DFT results

HfZrSnC (P-3m1)
functional: DFT (r2SCAN)
density of states within about 0.2 eV of the Fermi level: 0.364 states/eV per atom

InSb(111)A [F-43m]/Ba3P2O8(0001) [R-3m] interface
functional: r2SCAN+rVV10
work of separation: 0.47 J/m²
shortest distance across: 2.55 Å

CaZnO2 (R-3m)
functional: DD-r2SCANH
calculated band gap: 4.95 eV

Ba2AlTaO6 (Fm-3m)
functional: HSE06+BSE
binding energy of the lowest direct exciton: 0.963 eV
refractive index at 589 nm with excitons: 2.137

AgInBr4 (P-42c)
functional: r2SCAN+rVV10
shear modulus: 3.1 GPa
Young's modulus: 8.7 GPa
Poisson ratio: 0.38
density: 4.55 g/cm³
hydrostatic bulk modulus: 12.2 GPa
universal anisotropy index: 0.55

Sr2ZnSbN (P21/m)
functional: r2SCAN+rVV10
electron effective mass: 0.75 m_e

In5AlAs2Sb4 (P3m1)
functional: PET-OMat-S (machine-learned potential)
formation energy: -0.14 eV/atom

CuTaF8 (P2/c)
functional: r2SCAN+rVV10
remark: the magnetic order is undecided
largest atomic moment: 1.22 μB
magnetisation: 0.19 T
lead of parallel spins over the best other order: 0.0 meV per magnetic atom

MnRhPdAl (I-4m2)
functional: DFT (r2SCAN)
resistivity times mean free path along worst axis: 29.1 ×10⁻¹⁶ Ω m²

BeHg3S4 (P-43m)
functional: hybrid DFT (HSE06)
lattice constant a: 5.646 Å
density: 6.819 g/cm³
mean distance to the nearest neighbour: 2.301 Å
mean distance from Be to its 4 nearest neighbours: 2.145 Å

Ca2AuIn8 (P4/mmm), temperature: 300
functional: self-consistent phonons (a learned potential corrected by r2SCAN, on DFT's structure as the potential relaxed it when warm)
lowest static frequency in the superlattice at 300 K by SCPH in a potential corrected to r2SCAN: -4 cm⁻¹
static frequency of the softest mode that doubles the cell at 300 K by SCPH in a potential corrected to r2SCAN: -4 cm⁻¹
static frequency of the lowest optical mode at Γ at 300 K by SCPH in a potential corrected to r2SCAN: 38 cm⁻¹
anharmonicity σ, with zero-point motion, at 300 K by SCPH in a potential corrected to r2SCAN: 0.30
volume at 300 K by SCPH in a potential corrected to r2SCAN: 25.77 Å³ per atom
vibrational free energy at 300 K by SCPH in a potential corrected to r2SCAN: -67.7 meV per atom

La2PdPt3Si4 (P-4m2)
functional: DFT (r2SCAN)
states at the Fermi level: 0.49 per eV per atom

Ca2Ir3InGa4 (P-4m2)
functional: DFT (r2SCAN)
states at the Fermi level per eV per atom of its element (Ca 3d): 0.25
states at the Fermi level per eV per atom of its element (Ir 5d): 0.48
states at the Fermi level per eV per atom of its element (In 5s): 0.044
states at the Fermi level per eV per atom of its element (In 5p): 0.25
states at the Fermi level per eV per atom of its element (Ga 4s): 0.047
states at the Fermi level per eV per atom of its element (Ga 4p): 0.32

BeCN2 (I-4m2)
functional: DFT (r2SCAN)
remark: without LO-TO splitting
highest zone-center phonon: 2184 cm-1

Li2Sr2Ni15 (R-3m)
functional: DFT (r2SCAN)
volume: 12.9 Å³/atom

C20H18I2N2O6Pd (P-1)
functional: r2SCAN+rVV10
field gradient Vzz (N): -1.73 ×10²¹ V/m²
field gradient's asymmetry (N): 0.77
quadrupole coupling size (N): 0.856 MHz
highest NQR line (N): 0.808 MHz
field gradient Vzz (I): 71.0 ×10²¹ V/m²
field gradient's asymmetry (I): 0.16

Ta4MoC4(100) surface (I4/m), 10.4 Å thick film
functional: DFT (r2SCAN)
density of states within about 0.2 eV of the Fermi level: 0.429 states/eV per atom

CuF3 (C2/m), ultrathin sheet, 1 ML
functional: rVV10
cleavage energy: 0.23 J/m2

Fe3GaAs (P-6m2)
functional: DFT (r2SCAN)
reflectance (450 nm): 50 %
reflectance (550 nm): 54 %
reflectance (633 nm): 55 %
reflectance (650 nm): 55 %

Pd5CuAu6 (Cmmm)
functional: DFT (r2SCAN)
resistivity times mean free path along worst axis: 15.1 ×10⁻¹⁶ Ω m²

alpha-quartz SiO2, V_O–V_Si pair
functional: hybrid DFT (HSE06)
binding energy (positive if they attract) (v_O(0) + v_Si(0) → v_O–v_Si(0)): 4.97 eV
binding energy (positive if they attract) (v_O(0) + v_Si(-1) → v_O–v_Si(-1)): 5.50 eV

trirutile ZnTa2O6, O_i, at the defect's most favorable μ limit
functional: r2SCAN with HSE06 band edges
formation energy with Fermi level in mid gap: 2.88 eV

RbAg2TaTe4 (Ama2)
functional: r2SCAN+rVV10
volume: 34.6 Å³/atom

In2C3N6 (C2/m), +3% uniaxial strain along [100], other dimensions held
functional: GW (G0W0@r2SCAN)
calculated smallest direct gap: 3.085 eV

CsSbO3 (R-3)
functional: r2SCAN+rVV10 shifted to the HSE06 gap
refractive index at long wavelengths: 1.78
electronic permittivity: 3.18
refractive index at 589 nm: 1.81
birefringence at long wavelengths: 0.017
birefringence at 589 nm: 0.018
Abbe number: 40

In2AlSb3 (C222_1)
functional: DFT (r2SCAN)
calculated band gap: 0.67 eV

Fe2CoAuN (P4/mmm)
functional: DFT (r2SCAN)
field gradient Vzz (Fe): 5.01 ×10²¹ V/m²
field gradient's asymmetry (Fe): 0.77
field gradient Vzz (Co): -1.37 ×10²¹ V/m²
field gradient's asymmetry (Co): 0.00
quadrupole coupling size (Co): 13.9 MHz
highest NQR line (Co): 2.97 MHz

BiOF (Pbcm)
functional: DFT (r2SCAN)
volume: 14.7 Å³/atom
experimental value: BiOF (P4/nmm): volume = 14.57 Å³/atom (diffraction)

ordered Hg0.75Cd0.25O (P-43m)
functional: HSEsol
density: 9.64 g/cm³

CsSnSe3 (P-1), free carriers (electrons)
functional: HSE06+SOC
highest power factor over relaxation time (300 K): 5.0 ×10¹⁰ W/(m K² s)
highest power factor over relaxation time (600 K): 16 ×10¹⁰ W/(m K² s)
highest power factor over relaxation time (900 K): 27 ×10¹⁰ W/(m K² s)

diamond (C), Sn_C
functional: DD-RSH-CAM
transition level above valence band (+1/0): 0.44 eV
transition level below conduction band (+1/0): 5.14 eV

Ba2YCr3O7 (Pmmm), T/K = 600
functional: r2SCAN+U
lattice thermal conductivity (a): 3.0 W/(m K)
lattice thermal conductivity (b): 3.5 W/(m K)
lattice thermal conductivity (c): 2.6 W/(m K)